Calculated properties

formula  space group  system  expt.  functional  result
MnPd3Pt2  Cmmm  (010) surface, ending in PdPt over MnPd  -  r2SCAN meta-GGA  surface energy γ 1.79 J m⁻²
LiPu$_3$Br$_8$  R-3m  -  -  HSE06 hybrid DFT  theoretical band-gap energy 0.00 eV
MgSnFeF$_6$ (100) surface  C2  slab thickness = 7.9 Å  -  r2SCAN meta-GGA  largest local magnetic moment (spin contribution) 3.506 Bohr magnetons
Cu$_2$ZnSiSe$_4$  Pmn2$_1$  F replacing Se (FSe), 2a site (0, 0.35, 0.87), most favorable growth conditions for the defect  -  r2SCAN with HSE06 band edges  ΔE$_f$(q = +1) with the Fermi energy at the VBM 1.06 eV; ΔE$_f$(q = -1) with the Fermi energy at the VBM 3.41 eV
calcium hydride iodide (001)/germanium (100) interface  -  -  -  r2SCAN+rVV10  work of separation (WoS) 0.320 J m⁻²; minimum distance across the interface d$_{min}$ 3.80 Å; interface dipole potential step ΔV 0.0874 eV
Ba$_2$Al$_3$Si$_2$  C2/m  -  -  r2SCAN meta-GGA  C$_{46}$ -7.9 GPa
SrScSi4N7  P63mc  neutral Si vacancy, site 2a at 0 0 0.45, Si-rich  -  r2SCAN meta-GGA  variation of the total magnetic moment 0.0 Bohr magnetons
Ga2CrTe4  P-3m1  -  -  r2SCAN meta-GGA  elastic shear modulus 11 GPa; modulus of elasticity 29 GPa
MoFe2GaN  P4/mmm  -  -  r2SCAN meta-GGA  real part of the dielectric function at 633 nm 5.1; ε″(633 nm) 24
PbS  Cmcm  Tl replacing Pb (TlPb)  -  the study of a defect (r2SCAN+rVV10, against HSE06's band edges)  defect formation energy at mid-gap under the most favorable growth conditions -0.09 eV
SrMo(PO$_4$)$_2$  P-1  -  -  r2SCAN+U  C$_{11}$ 101 GPa; C$_{12}$ 35.2 GPa; C$_{13}$ 31.4 GPa; C$_{22}$ 103 GPa; C$_{23}$ 41.0 GPa; C$_{33}$ 97.7 GPa
CoNi$_3$  P4/mmm  -  CoNi3 (alloy, Fm-3m): ordered moment 1.9 μB (for Co, neutron diffuse scattering)  r2SCAN meta-GGA  Co magnetic moment 1.99 Bohr magnetons